Calculated properties

Q: What does PBEsol, quasi-harmonic to first order, at constant pressure, with the electrons' part, if any give for Al11Mo (space group P-31m, No. 162)?
A: The heat capacity at constant pressure at 300 K by PBEsol is 282 J/(mol K).

Q: What does PBEsol, quasi-harmonic to first order, at constant pressure, with the electrons' part, if any give for HgSnTe4Tl2 (space group I-42m, No. 121)?
A: The heat capacity at constant pressure at 300 K by PBEsol is 204.8 J/(mol K).

Q: What does PBEsol give for Heusler LuNi2Sn (space group Fm-3m)?
A: The lowest optical phonon at the zone centre (negative if imaginary) is 97.56 cm⁻¹, the mean linear thermal expansion coefficient at 300 K is 14.73 10⁻⁶/K, the mean Grüneisen parameter at 300 K is 2.285, the heat capacity at constant pressure at 300 K is 101.24 J/(mol K) and the entropy at 298.15 K is 159.00 J/(mol K).

In experiments on ScC (Fm-3m), the Sommerfeld coefficient is 6 mJ/(mol K²) (low-temperature specific heat).
Q: What does PBEsol with the coupling to phonons give for rock-salt ScC (space group Fm-3m)?
A: The Sommerfeld coefficient γ is 5.12 mJ/(mol K²).

In the lab, Cr2O3 (R-3c) shows a standard entropy of 81.1 J/(mol K) (298 K) and a heat capacity of 114 J/(mol K) (273 to 373 K, mean over range).
Task: estimate the PET-OMat, harmonic (on a structure that the potential relaxed and DFT didn't) result for Cr2O3 (space group R-3).
Answer: ratio of the lowest phonon gap's upper edge to its lower (1 if there is no gap) by a learned potential 1.01, zero-point energy by a learned potential 73.0 meV per atom, vibrational entropy at 298 K by a learned potential 75.5 J/(mol K) and harmonic heat capacity at 298 K by a learned potential 92.0 J/(mol K)

Task: estimate the PET-OMAD-S (machine-learned potential) result for GaAlN2 (space group I-42d).
Answer: lowest optical phonon at the zone centre (negative if imaginary) 207.0 cm⁻¹, mean linear thermal expansion coefficient at 300 K 3.518 10⁻⁶/K, mean Grüneisen parameter at 300 K 0.782, heat capacity at constant pressure at 300 K 66.88 J/(mol K) and entropy at 298.15 K 55.24 J/(mol K)

Task: estimate the r2SCAN, quasi-harmonic to first order, at constant pressure, with the electrons' part, if any result for B4DyMo (space group Pbam, No. 55).
Answer: heat capacity at constant pressure at 300 K by r2SCAN 99.0 J/(mol K)

Task: estimate the PET-OMat, quasi-harmonic to first order, at constant pressure (on a structure that the potential relaxed and DFT didn't) result for SrCu2O3 (space group Cmmm).
Answer: heat capacity at constant pressure at 300 K by a learned potential 130.8 J/(mol K)

Q: What does PET-MAD, quasi-harmonic to first order, at constant pressure (on a structure that the potential relaxed and DFT didn't) give for Cu3La3Sb4 (space group I-43d, No. 220)?
A: The heat capacity at constant pressure at 300 K by a learned potential is 249 J/(mol K).

Measurements on Si (Fd-3m) find a Grüneisen parameter of 0.44 (298 K, heat capacity taken from Debye model, expansion and bulk modulus), a heat capacity of 20 J/(mol K) (300 K) and a standard entropy of 18.7 J/(mol K) (298.2 K, heat capacity integration).
Task: estimate the PBEsol result for diamond cubic Si.
Answer: mean Grüneisen parameter at 300 K 0.411, heat capacity at constant pressure at 300 K 19.99 J/(mol K) and entropy at 298.15 K 19.57 J/(mol K)

Q: What does PBEsol, harmonic give for Ac2CuRbSe3Te (space group Cmcm, No. 63) (element: Cu)?
A: The ratio of the lowest phonon gap's upper edge to its lower (1 if there is no gap) by PBEsol is 1, the zero-point energy by PBEsol is 18.2 meV per atom, the vibrational entropy at 298 K by PBEsol is 376.8 J/(mol K), the mean frequency of Cu's vibrations by PBEsol is 90 cm⁻¹, the mean force constant of Cu by PBEsol is 37 N/m and the root-mean-square displacement of Cu along one axis at 0 K by PBEsol is 0.060 Å.

Task: estimate the PET-OMAD-S (machine-learned potential) result for AgMo3 (space group Pm-3m, No. 221).
Answer: lowest optical phonon at the zone centre (negative if imaginary) 133.5 cm⁻¹, mean linear thermal expansion coefficient at 300 K 10.10 10⁻⁶/K, mean Grüneisen parameter at 300 K 2.747, heat capacity at constant pressure at 300 K 96.68 J/(mol K) and entropy at 298.15 K 132.96 J/(mol K)

Task: estimate the PBEsol, harmonic result for GeRuSm (space group Pnma, No. 62).
Answer: vibrational entropy at 298 K by PBEsol 108.6 J/(mol K), lowest phonon among the waves that double the cell (negative if imaginary) by PBEsol 53 cm⁻¹, highest phonon at Γ without the LO shift by PBEsol 235 cm⁻¹, mean phonon frequency by PBEsol 145 cm⁻¹, zero-point energy by PBEsol 26.9 meV per atom and ratio of the lowest phonon gap's upper edge to its lower (1 if there is no gap) by PBEsol 1.04

In the lab, ZnSe (F-43m) shows a linear thermal expansion coefficient of 7.2 10⁻⁶/K (sphalerite), a Grüneisen parameter of 0 (zincblende, low-temperature limit, from thermal expansion), a heat capacity of 49 J/(mol K) (polycrystal, CVD) and a standard entropy of 16.8 cal/(mol K) (298 K).
Q: What does PET-OMAD-S (machine-learned potential) give for zinc-blende ZnSe (space group F-43m)?
A: The mean linear thermal expansion coefficient at 300 K is 7.000 10⁻⁶/K, the mean Grüneisen parameter at 300 K is 0.748, the heat capacity at constant pressure at 300 K is 47.54 J/(mol K) and the entropy at 298.15 K is 72.46 J/(mol K).

Q: What does PBEsol, harmonic, at constant volume give for Ru2SiZn (space group Fm-3m, No. 225) (element: Zn)?
A: The harmonic heat capacity at 298 K by PBEsol is 91.2 J/(mol K).

When LaNi2 (phase not stated) is measured, the heat capacity is 77.06 J/(mol K) (298.15 K).
Q: What does PBEsol, quasi-harmonic to first order, at constant pressure, with the electrons' part, if any give for C15 LaNi2 (space group Fd-3m)?
A: The heat capacity at constant pressure at 300 K by PBEsol is 75.0 J/(mol K).